crystal & space group & system & method & remark & result & measured \\
\hline
Nb4NiSi & P4/mcc & - & r2SCAN meta-GGA & - & atomic volume 15.9 Å³ per atom & - \\
RbAuTe & P6₃/mmc & - & r2SCAN meta-GGA & - & density 6.71 g/cm³; cohesive energy 2.92 eV/atom; D(EF) 0.02 per eV per atom & - \\
HfSiS & P4/nmm & - & DFT (PBEsol) & - & elastic tensor component C44 98.48 GPa; Poisson's ratio (Voigt–Reuss–Hill average) 0.217; isotropic aggregate VP 5.934 km/s; speed of sound (shear waves, polycrystal) 3.568 km/s; Debye temperature from elastic constants 464.8 K & - \\
CuBe₂BS₄ & I-42m & - & HSE06 hybrid DFT & - & calculated smallest direct band-gap energy Eg,dir 3.50 eV; density 3.22 g/cm³; decomposition energy (negative if stable) 0 meV atom⁻¹ & - \\
boron monophosphide & P-6m2 & 2D sheet, 3 layers & optB86b-vdW & - & cleavage energy 0.41 J/m² & - \\
(11-20) WC-type niobium(III) nitride surface & - & 14.8 Å film & DFT (PBE) & - & specific surface energy 2.86 J/m² & - \\
β-elemental tin & - & +1.6% biaxial strain in the (001) plane & DFT (PBEsol) & without LO-TO splitting & highest-frequency Γ mode without LO–TO splitting 122 cm⁻¹ & Sn (β-Sn, I41/amd): highest zone-centre phonon = 126.6 cm⁻¹ (Γ5 mode, zero-pressure value of fit to pressure data, Raman spectroscopy) \\
YRu₂P₂ & I4/mmm & on the lattice of YRu2Ge2 & DFT (PBEsol) & - & mean NN distance 2.565 Å; mean distance d_avg of the 5 nearest atoms from the P site 2.437 Å & - \\
MgSb₂ & I4/mcm & - & MACE-MPA-0 (machine-learned potential) & - & min. optical phonon freq. at Γ (imag. as negative) -45.33 cm⁻¹ & - \\
Sc₂InYN₄ & R-3m & - & PET-OMAD-S (machine-learned potential) & - & compression modulus 177 GPa & - \\
ThFeNi₄ & F-43m & - & r2SCAN meta-GGA & - & density 10.31 g/cm³; decomposition energy (negative if stable) 146 meV atom⁻¹; cohesive energy 5.04 eV/atom; D(EF) 0.45 per eV per atom & - \\
Ba2PbO3 & Cm & - & r2SCAN+rVV10 & - & formation enthalpy -2.32 eV/atom & - \\
Y₃Tl₂Zn & P-3m1 & - & PET-OMAD-S (machine-learned potential) & - & atomic volume 24.7 Å³ per atom & - \\
Na₂InNpO₆ & P2₁/c & temperature: 300 & r2SCAN meta-GGA & - & maximum directional lattice thermal conductivity at 300 K from the Boltzmann transport equation with r2SCAN 3.36 W/m·K; isotropic average of the lattice thermal conductivity tensor at 300 K without isotopic disorder (phonon Boltzmann equation, r2SCAN meta-GGA) 3.25 W/m·K; four-phonon scattering rate of heat-carrying phonons normalized to their total rate at 300 K (Boltzmann equation, r2SCAN functional) 13 %; phonon mean free path at 50% cumulative lattice thermal conductivity at 300 K (BTE, r2SCAN) 11.1 nm & - \\
ZrVGe & I4/mmm & - & r2SCAN+rVV10 & - & formation enthalpy -0.76 eV/atom & - \\
orthorhombic stannous selenide & Pnma & 2D sheet, 2 layers & DFT (PBE) & - & surface IP 4.28 eV & SnSe (orthorhombic (GeS-type, Pnma)): surface ionisation energy = 4.92 eV ((100) face, XPS secondary cut-off) \\
RePtAl₂ & Fm-3m & - & DFT (PBEsol) & - & net spin moment 0.00 μ_B/atom & - \\
PtCrO4 & I41md & - & r2SCAN meta-GGA & - & net spin moment 0.33 μ_B/atom & - \\
PbPt2I6 & C2/m & - & HSE06 hybrid DFT & - & calculated smallest direct band-gap energy Eg,dir 2.08 eV & - \\
niobium dioxide bromide & Cmcm & - & r2SCAN+rVV10 & - & density 4.97 g/cm³; decomposition energy (negative if stable) 5 meV atom⁻¹; cohesive energy 5.86 eV/atom & - \\
CoIrBe₂ & Fm-3m & double counting: fixed, kelvin: 600 & PBEsol+DMFT at 600 K with a fixed double counting & - & DMFT magnetic-ion character of the band-edge states (lesser of the two edge values, 0 if there is no gap or a broad band defines it) 0.0 % & - \\
Ca₅Te₃O₁₄ & Cmce & - & r2SCAN meta-GGA & - & atomic volume 12.9 Å³ per atom & - \\
TmPd4In3 & P4/mmm & - & DFT (PBE) & - & shear modulus of elasticity 32.9 GPa; elastic modulus 90 GPa & - \\
Cr₃GeC & Cmcm & no spin & r2SCAN meta-GGA & - & density 7.26 g/cm³; cohesive energy 4.28 eV/atom; D(EF) 1.21 per eV per atom & - \\